Calculations on ordered K2Se0.25S0.75 (space group Pm-3m, no. 221) with PET-OMAD-S (machine-learned potential) yield an orientation-averaged linear thermal expansion coefficient α_L(300 K) of 26.95 ppm/K, a macroscopic Grüneisen parameter at 300 K of 1.287, a heat capacity C_p at 300 K of 74.91 J/(mol K) and a standard entropy at 298.15 K of 122.73 J/(mol K).
Calculations on RuIr3 (space group Pm-3m) with PET-OMAD-S (machine-learned potential) yield an orientation-averaged linear thermal expansion coefficient α_L(300 K) of 6.463 ppm/K, a macroscopic Grüneisen parameter at 300 K of 2.544, a heat capacity C_p at 300 K of 96.36 J/(mol K) and a standard entropy at 298.15 K of 131.56 J/(mol K).
Experimentally, CoAl (Pm-3m) has a standard entropy of 54.4 J/(mol K) (cubic, 298 K). Calculations on CsCl-type cobalt aluminide (CoAl) with PBE yield an orientation-averaged linear thermal expansion coefficient α_L(300 K) of 9.871 ppm/K, a macroscopic Grüneisen parameter at 300 K of 1.695, a heat capacity C_p at 300 K of 44.48 J/(mol K) and a standard entropy at 298.15 K of 43.90 J/(mol K).
With PBEsol, we obtain for MoW3 (space group Fm-3m) an orientation-averaged linear thermal expansion coefficient α_L(300 K) of 4.567 ppm/K, a macroscopic Grüneisen parameter at 300 K of 1.704, a heat capacity C_p at 300 K of 96.12 J/(mol K) and a standard entropy at 298.15 K of 127.16 J/(mol K).
With PET-OMAD-S (machine-learned potential), we obtain for La1 S4 Y3 (space group Pm-3m, no. 221) an orientation-averaged linear thermal expansion coefficient α_L(300 K) of 11.95 ppm/K, a macroscopic Grüneisen parameter at 300 K of 1.872, a heat capacity C_p at 300 K of 187.92 J/(mol K) and a standard entropy at 298.15 K of 248.40 J/(mol K).
With PBEsol, we obtain for Nb6 Pb1 Sn1 (space group Pm-3, no. 200) an orientation-averaged linear thermal expansion coefficient α_L(300 K) of 7.914 ppm/K, a macroscopic Grüneisen parameter at 300 K of 1.854, a heat capacity C_p at 300 K of 199.76 J/(mol K) and a standard entropy at 298.15 K of 287.44 J/(mol K).
Experiment gives Zr (P63/mmc) a Grüneisen parameter of 0.77 (at normal volume (V/V0 = 1)) and a standard entropy of 38.99 J/(mol K) (298.15 K). Experiment gives Zr (hcp, P63/mmc) a linear thermal expansion coefficient of 5.85 10⁻⁶/K (293 K). Experiment gives Zr (hexagonal, P63/mmc) a heat capacity of 25.2 J/(mol K) (298 K). Calculations on Zr (zirconium) (space group Fm-3m, no. 225) with PBEsol yield an orientation-averaged linear thermal expansion coefficient α_L(300 K) of 7.295 ppm/K, a macroscopic Grüneisen parameter at 300 K of 1.113, a heat capacity C_p at 300 K of 25.46 J/(mol K) and a standard entropy at 298.15 K of 43.20 J/(mol K).
With PBEsol, we obtain for LaZn (space group Pm-3m) an orientation-averaged linear thermal expansion coefficient α_L(300 K) of 11.28 ppm/K, a macroscopic Grüneisen parameter at 300 K of 1.082, a heat capacity C_p at 300 K of 50.94 J/(mol K) and a standard entropy at 298.15 K of 95.94 J/(mol K).
Calculations on SrCa3 (space group Pm-3m) with PET-OMAD-S (machine-learned potential) yield an orientation-averaged linear thermal expansion coefficient α_L(300 K) of 22.42 ppm/K, a macroscopic Grüneisen parameter at 300 K of 1.140, a heat capacity C_p at 300 K of 99.92 J/(mol K) and a standard entropy at 298.15 K of 178.92 J/(mol K).
Calculations on BaCd (space group R-3m) with PBEsol yield an orientation-averaged linear thermal expansion coefficient α_L(300 K) of 19.00 ppm/K, a macroscopic Grüneisen parameter at 300 K of 1.169, a heat capacity C_p at 300 K of 51.54 J/(mol K) and a standard entropy at 298.15 K of 113.84 J/(mol K).
Calculations on ordered Sr0.5Ca0.5Te (space group P4/mmm, no. 123) with PET-OMAD-S (machine-learned potential) yield an orientation-averaged linear thermal expansion coefficient α_L(300 K) of 13.23 ppm/K, a macroscopic Grüneisen parameter at 300 K of 1.264, a heat capacity C_p at 300 K of 49.40 J/(mol K) and a standard entropy at 298.15 K of 87.26 J/(mol K).
When AlP (F-43m) is measured, the heat capacity is 42.14 J/(mol K) (300 K, handbook value). When AlP (zinc blende, F-43m) is measured, the linear thermal expansion coefficient is 4.5 10⁻⁶/K. When AlP (zincblende, F-43m) is measured, the standard entropy is 47.3 J/(mol K) (298.15 K). Calculations on AlP (aluminum phosphide) (space group I-4m2, no. 119) with PBEsol yield an orientation-averaged linear thermal expansion coefficient α_L(300 K) of 2.892 ppm/K, a macroscopic Grüneisen parameter at 300 K of 0.450, a heat capacity C_p at 300 K of 41.30 J/(mol K) and a standard entropy at 298.15 K of 42.48 J/(mol K).
Experimentally, Ta (Im-3m) has a linear thermal expansion coefficient of 6.5 10⁻⁶/K (bcc, 293 K), a Grüneisen parameter of 1.8, a heat capacity of 25.31 J/(mol K) (300 K) and a standard entropy of 41.5 J/(mol K) (298 K). Calculations on bcc tantalum (Ta) with PBEsol yield an orientation-averaged linear thermal expansion coefficient α_L(300 K) of 6.745 ppm/K, a macroscopic Grüneisen parameter at 300 K of 1.809, a heat capacity C_p at 300 K of 25.43 J/(mol K) and a standard entropy at 298.15 K of 41.17 J/(mol K).
With PET-OMAD-S (machine-learned potential), we obtain for B2 rhodium aluminide (RhAl) (space group Pm-3m, no. 221) (6 GPa) an orientation-averaged linear thermal expansion coefficient α_L(300 K) of 8.589 ppm/K, a macroscopic Grüneisen parameter at 300 K of 1.952, a heat capacity C_p at 300 K of 44.74 J/(mol K) and a standard entropy at 298.15 K of 48.46 J/(mol K).
In experiments on AuCu3 (Pm-3m), the linear thermal expansion coefficient is 15.9 10⁻⁶/K (Cu3Au I, ordered, 293 K), the heat capacity is 24.5 J/(mol K) for Cu0.75Au0.25 (298.15 K, isothermal calorimetry) and the standard entropy is 37.15 J/(mol K) for Cu0.75Au0.25 (S(298.15 K) - S(0) from isothermal calorimetry). Calculations on L12 AuCu3 with PET-OMAD-S (machine-learned potential) yield an orientation-averaged linear thermal expansion coefficient α_L(300 K) of 17.33 ppm/K, a macroscopic Grüneisen parameter at 300 K of 2.534, a heat capacity C_p at 300 K of 99.20 J/(mol K) and a standard entropy at 298.15 K of 145.36 J/(mol K).
With PET-OMAD-S (machine-learned potential), we obtain for NaCl-type lutetium nitride (LuN) an orientation-averaged linear thermal expansion coefficient α_L(300 K) of 19.98 ppm/K, a macroscopic Grüneisen parameter at 300 K of 3.403, a heat capacity C_p at 300 K of 43.92 J/(mol K) and a standard entropy at 298.15 K of 49.04 J/(mol K).
With PBEsol, we obtain for cubic mercuric fluoride (HgF2) (remark: doubtful) an orientation-averaged linear thermal expansion coefficient α_L(300 K) of 23.25 ppm/K, a macroscopic Grüneisen parameter at 300 K of 2.662 and a heat capacity C_p at 300 K of 72.99 J/(mol K).
Measurements on BAs (F-43m) find a linear thermal expansion coefficient of 3.85 10⁻⁶/K (zinc blende, 298 K, temperature-dependent X-ray diffraction), a Grüneisen parameter of 0.82 (cubic), a heat capacity of 31.4 J/(mol K) (zincblende, 300 K) and a standard entropy of 31.5 J/(mol K) (298 K). Calculations on cubic BAs (space group F-43m) with PBE yield an orientation-averaged linear thermal expansion coefficient α_L(300 K) of 4.346 ppm/K, a macroscopic Grüneisen parameter at 300 K of 0.836, a heat capacity C_p at 300 K of 34.82 J/(mol K) and a standard entropy at 298.15 K of 31.90 J/(mol K).
With PBEsol, we obtain for Ga4SbP3 (space group P-43m) an orientation-averaged linear thermal expansion coefficient α_L(300 K) of 5.642 ppm/K, a macroscopic Grüneisen parameter at 300 K of 0.736, a heat capacity C_p at 300 K of 180.48 J/(mol K) and a standard entropy at 298.15 K of 236.72 J/(mol K).
Calculations on zinc-blende BeSe (space group F-43m) with LDA yield an orientation-averaged linear thermal expansion coefficient α_L(300 K) of 6.515 ppm/K, a macroscopic Grüneisen parameter at 300 K of 0.836, a heat capacity C_p at 300 K of 39.18 J/(mol K) and a standard entropy at 298.15 K of 42.58 J/(mol K).
In the lab, KH (Fm-3m) shows a linear thermal expansion coefficient of 36 10⁻⁶/K (295 K, quoted from Handbook of Physical Quantities) and a heat capacity of 38 J/(mol K) (298 K). Calculations on KH (potassium hydride) (space group Fm-3m, no. 225) with PBEsol (remark: doubtful) yield an orientation-averaged linear thermal expansion coefficient α_L(300 K) of 34.72 ppm/K, a macroscopic Grüneisen parameter at 300 K of 1.112, a heat capacity C_p at 300 K of 38.82 J/(mol K) and a standard entropy at 298.15 K of 49.90 J/(mol K).
With PBEsol, we obtain for hexagonal molybdenum phosphide (MoP) (2 GPa) an orientation-averaged linear thermal expansion coefficient α_L(300 K) of 4.945 ppm/K, a linear thermal expansion coefficient perpendicular to the c axis at 300 K of 4.994 ppm/K, a CTE ∥ c at 300 K of 4.847 ppm/K, a macroscopic Grüneisen parameter at 300 K of 1.437, a heat capacity C_p at 300 K of 42.52 J/(mol K) and a standard entropy at 298.15 K of 40.46 J/(mol K).
Measurements on CsCl (Pm-3m) find a linear thermal expansion coefficient of 53 10⁻⁶/K (CsCl type, 313 K), a Grüneisen parameter of 1.97 (at normal volume (V/V0 = 1)), a heat capacity of 52.63 J/(mol K) (B2, 298 K) and a standard entropy of 100 J/(mol K) (CsCl type, 298 K). With PBEsol, we obtain for α-cesium chloride (CsCl) an orientation-averaged linear thermal expansion coefficient α_L(300 K) of 49.39 ppm/K, a macroscopic Grüneisen parameter at 300 K of 2.289, a heat capacity C_p at 300 K of 54.16 J/(mol K) and a standard entropy at 298.15 K of 101.98 J/(mol K).
Calculations on B6 V1 Zr2 (space group R-3m, no. 166) with PET-OMAD-S (machine-learned potential) yield an orientation-averaged linear thermal expansion coefficient α_L(300 K) of 5.793 ppm/K, a macroscopic Grüneisen parameter at 300 K of 1.462, a heat capacity C_p at 300 K of 145.17 J/(mol K) and a standard entropy at 298.15 K of 108.18 J/(mol K).